With r2SCAN, we obtain for CaLa3Mg5 (Immm) (remark: the magnetic order is undecided) a maximum on-site magnetic moment of 0.30 Bohr magnetons, a magnetic polarization J of 0.04 T and a magnitude of the spin polarisation of the Fermi-level density of states of 8 %.

With r2SCAN, we obtain for NaNb2O4 (Pbcm) (remark: the magnetic order is undecided) a maximum on-site magnetic moment of 0.20 Bohr magnetons, a magnetic polarization J of 0.06 T and a magnitude of the spin polarisation of the Fermi-level density of states of 8 %.

Calculations on CaCo2Ge2 (I4/mmm) with r2SCAN yield a maximum on-site magnetic moment of 1.28 Bohr magnetons, a magnetic polarization J of 0.00 T, a magnitude of the spin polarisation of the Fermi-level density of states of 0.00 % and an energetic preference for ferromagnetism over the lowest-lying alternative ordering of -9 meV per magnetic atom.

Calculations on AlVO3 (R3c) with HSE06 yield a maximum on-site magnetic moment of 1.55 Bohr magnetons, a magnetic polarization J of 0.50 T and an energetic preference for ferromagnetism over the lowest-lying alternative ordering of 5 meV per magnetic atom.

With r2SCAN+rVV10, we obtain for Cu2SiSeO6 (Immm) a maximum on-site magnetic moment of 0.27 Bohr magnetons, a magnetic polarization J of 0.00 T, a magnitude of the spin polarisation of the Fermi-level density of states of 0.00 % and an energetic preference for ferromagnetism over the lowest-lying alternative ordering of -13 meV per magnetic atom.

With r2SCAN, we obtain for La2Co2In (Cmmm) a maximum on-site magnetic moment of 1.61 Bohr magnetons, a magnetic polarization J of 0.00 T, a magnitude of the spin polarisation of the Fermi-level density of states of 0.00 % and an energetic preference for ferromagnetism over the lowest-lying alternative ordering of -29 meV per magnetic atom.

Calculations on CuCrTiO4 (P2/m) with r2SCAN+U yield a maximum on-site magnetic moment of 2.42 Bohr magnetons, a magnetic polarization J of 0.00 T and an energetic preference for ferromagnetism over the lowest-lying alternative ordering of -6 meV per magnetic atom.

With r2SCAN, we obtain for cubic iron germanide a maximum on-site magnetic moment of 2.26 Bohr magnetons, a magnetic polarization J of 0.00 T, a magnitude of the spin polarisation of the Fermi-level density of states of 0.00 % and an energetic preference for ferromagnetism over the lowest-lying alternative ordering of -16.3 meV per magnetic atom. Experiment gives FeGe (P213) an ordered moment of 1 μB (for Fe) and a saturation moment per atom of 0.5 μB (cubic B20).

With r2SCAN+rVV10, we obtain for ZrTaV2Se6 (P21/m) (remark: the magnetic order is undecided) a maximum on-site magnetic moment of 1.77 Bohr magnetons, a magnetic polarization J of 0.19 T, a magnitude of the spin polarisation of the Fermi-level density of states of 13 % and an energetic preference for ferromagnetism over the lowest-lying alternative ordering of 0.7 meV per magnetic atom.

With r2SCAN, we obtain for TaCo4Ga3 (I4/mmm) a maximum on-site magnetic moment of 0.84 Bohr magnetons, a magnetic polarization J of 0.32 T, a magnitude of the spin polarisation of the Fermi-level density of states of 11 % and an energetic preference for ferromagnetism over the lowest-lying alternative ordering of 8 meV per magnetic atom.

Calculations on ThVB4 (Cmmm) with r2SCAN yield a maximum on-site magnetic moment of 0.99 Bohr magnetons, a magnetic polarization J of 0.00 T, a magnitude of the spin polarisation of the Fermi-level density of states of 0.00 % and an energetic preference for ferromagnetism over the lowest-lying alternative ordering of -58 meV per magnetic atom.

With r2SCAN, we obtain for Fe7Ni (Im-3m) a maximum on-site magnetic moment of 2.88 Bohr magnetons, a magnetic polarization J of 2.47 T, a magnitude of the spin polarisation of the Fermi-level density of states of 14 % and an energetic preference for ferromagnetism over the lowest-lying alternative ordering of 180 meV per magnetic atom.